DFT results

## monoclinic Sr2La2MgTi3O12 (P21/c)
r²SCAN results
quadrupole coupling size (La): 57.4 MHz
highest NQR line (La): 11.4 MHz
field gradient Vzz (Mg): 1.48 ×10²¹ V/m²
field gradient's asymmetry (Mg): 0.13
quadrupole coupling size (Mg): 7.13 MHz
highest NQR line (Mg): 2.13 MHz

## cubic Ca3Ni4Zn4 (I-43m)
r²SCAN results
states at the Fermi level per eV per atom of its element (Ca 3d): 0.59
states at the Fermi level per eV per atom of its element (Ni 3d): 0.74
states at the Fermi level per eV per atom of its element (Zn 3d): 0.015

## rhombohedral Mg2ZnRuO6 (R3), at 300 K
r²SCAN results
lattice thermal conductivity (a): 3.0 W/(m K)
lattice thermal conductivity (b): 3.0 W/(m K)
lattice thermal conductivity (c): 2.8 W/(m K)

## tetragonal Li2GaAlS4 (I-4)
r²SCAN results
energy above hull: 2 meV/atom
cohesive energy: 4.01 eV/atom
density: 2.49 g/cm³

## orthorhombic NbPtTe5 (Cmcm)
r²SCAN+rVV10 results
plasma frequency: 3.04 eV
rms Fermi velocity: 7.04 ×10⁵ m/s
resistivity times mean free path: 39.4 ×10⁻¹⁶ Ω m²
lowest plasma frequency: 0.96 eV
highest plasma frequency: 4.14 eV
resistivity times mean free path along best axis: 23.1 ×10⁻¹⁶ Ω m²

## hexagonal LiMg2RuH7 (P63/mmc), Mg_Ru, in equilibrium with the phases into which the crystal would decompose
r²SCAN with HSE06 band edges results
formation energy with Fermi level in mid gap: 1.96 eV

## rhombohedral La6TeO12 (R-3)
r²SCAN results
electronic permittivity: 4.06
ionic permittivity: 13.2
refractive index: 2.02
birefringence: 0.016
reflectance below the gap: 0.113
electronic polarisability: 37.1 Å³ per formula unit

## orthorhombic Ag2GeS3 (Imm2)
r²SCAN results
computed band gap: 0.15 eV
experiment: Ag2GeS3 (Cmc21): optical gap = 2.04 eV (extrapolated as for an indirect gap, at an unstated temperature, by diffuse reflectance, on a polycrystalline sample)